Computed values

2H-silicon carbide, at 20 GPa by PBEsol => bulk elastic modulus 297 GPa [expt.: SiC (phase not stated) at ambient pressure: bulk modulus 227 GPa]
rhombohedral P<sub>4</sub>S<sub>6</sub>Br<sub>6</sub> (space group R3) by r²SCAN+D4 => theoretical density 2.57 g/cm^3, decomposition energy (negative if stable) 16 meV per atom
orthorhombic AgCsO (space group Cmcm) by r²SCAN+rVV10 => formation enthalpy -0.84 eV atom⁻¹
cubic WGe (space group P2<sub>1</sub>3) by r2SCAN => DOS within ~0.2 eV of E<sub>F</sub> 0.577 states/eV per atom
trigonal ordered Ge<sub>0.25</sub>Si<sub>0.75</sub> (space group P3m1), -0.5% uniaxial strain along [0001] by PBEsol+SOC => calculated band-gap energy 0.21 eV
cubic Cu<sub>3</sub>NaS<sub>2</sub> (space group Fd-3m) by r2SCAN => magnetic moment per atom 0.00 μ_B/atom
tetragonal AlGaCdTe<sub>4</sub> (space group I-4) by r²SCAN+rVV10 => mean atomic volume 31.9 Å³ per atom
BaIr2 (space group Fd-3m) by r2SCAN => maximum magnetic moment on an individual atom 0.28 Bohr magnetons, magnetization 0.10 T, absolute spin polarisation at the Fermi level 4 %, energy change from FM to the most stable non-FM ordering 6 meV per magnetic atom
molybdenum (Mo), -0.8% biaxial strain in the (001) plane by PBEsol => DOS within ~0.2 eV of E<sub>F</sub> 0.620 states/eV per atom, avg. Fermi velocity v<sub>F</sub> 8.063 10⁵ m/s, intraband plasma frequency ω<sub>p</sub> (isotropic average) 8.940 eV, bare in-plane plasma frequency ω<sub>p</sub>,ab 8.943 eV, c-axis unscreened plasma energy 8.933 eV, orientationally averaged ρλ figure of merit 5.786 10⁻¹⁶ Ω m² [expt.: Mo (Im-3m): product of resistivity and mean free path 6.2 10⁻¹⁶ Ω m² (film, 295 K, by Fuchs' model, Fuchs-Sondheimer fit of resistivity against thickness); unstrained Mo (Im-3m): plasma energy 7.5 eV]
tetragonal germanium phosphide (GeP) (space group P4/mmm) by r2SCAN => mean atomic volume 17.9 Å³ per atom [expt.: GeP (C2/m): volume 20.75 Å³/atom (90 K, diffraction)]
fluorite-type copper dialuminide (space group Fm-3m), compare: mixture by RPBE against the same mixture => RPBE reaction energy for formation from the competing phases -47 meV per atom
monoclinic LiNaGeO<sub>3</sub> (space group Cm) by r2SCAN => theoretical density 3.29 g/cm^3, E<sub>coh</sub> per atom 4.48 eV atom⁻¹
hexagonal Pt<sub>2</sub>LuCaP<sub>2</sub> (space group P6<sub>3</sub>/mmc) by r2SCAN => theoretical density 9.69 g/cm^3, decomposition energy (negative if stable) 16 meV per atom, E<sub>coh</sub> per atom 5.44 eV atom⁻¹, Fermi-level density of states 0.247 per eV per atom
Li2CoMnO4 (space group P1) by r²SCAN+U => maximum magnetic moment on an individual atom 2.70 Bohr magnetons, magnetization 0.51 T, energy change from FM to the most stable non-FM ordering -4.6 meV per magnetic atom
cubic lead selenide (PbSe) (space group Fm-3m), on the lattice of BaSe by HSE06@PBE => calculated band-gap energy 1.20 eV [expt.: unstrained PbSe (cubic, Fm-3m): band gap 0.28 eV]
trigonal WAlCN (space group P3m1) by PBEsol => bulk elastic modulus 221 GPa
cubic silver(I) fluoride (AgF) (space group F-43m) by r2SCAN => theoretical density 5.50 g/cm^3, E<sub>coh</sub> per atom 2.88 eV atom⁻¹ [expt.: AgF (Fm-3m): cohesive energy 571 kJ/mol, or 2.96 eV per atom (heats of formation); AgF (rock salt (B1), Fm-3m): density 7.076 g/cm³]
Ba2CuNbO6 (space group I4/mmm), no spin by r2SCAN => mean atomic volume 13.6 Å³ per atom
monoclinic InSiI<sub>5</sub> (space group C2/c) by r²SCAN+rVV10 => theoretical density 4.35 g/cm^3, decomposition energy (negative if stable) 69 meV per atom, E<sub>coh</sub> per atom 2.54 eV atom⁻¹
cubic Al<sub>16</sub>Pt<sub>7</sub>Li<sub>6</sub> (space group Fm-3m) by r2SCAN => theoretical density 6.74 g/cm^3, decomposition energy (negative if stable) 29 meV per atom, E<sub>coh</sub> per atom 4.49 eV atom⁻¹, Fermi-level density of states 0.19 per eV per atom
KLi6AsSe2 (space group R-3m), compare: mixture by PBEsol against the same mixture => PBEsol decomposition energy ΔE<sub>decomp</sub> (compound minus competing-phase mixture) 24 meV per atom
monoclinic ordered YCuTe<sub>0.5</sub>Se<sub>1.5</sub> (space group Cm) by HSE06 => calculated minimum direct band gap 1.81 eV, theoretical density 5.58 g/cm^3
hexagonal CrCaC<sub>2</sub> (space group P6<sub>3</sub>/mmc), wavelength: 633, thickness: 10 by PBE => C* 10, flat-surface solar absorptance 54 %, light transmittance τ<sub>v</sub> of a layer of thickness 10 nm under daylight illumination 42 %, hyperbolic window width ΔE 0.16 eV, absolute reflectance anisotropy between polarizations at 633 nm 14 points
rhombohedral Sn<sub>2</sub>TeBr<sub>2</sub> (space group R-3m) by HSE06+D3 => magnetic moment per atom 0.00 μ_B/atom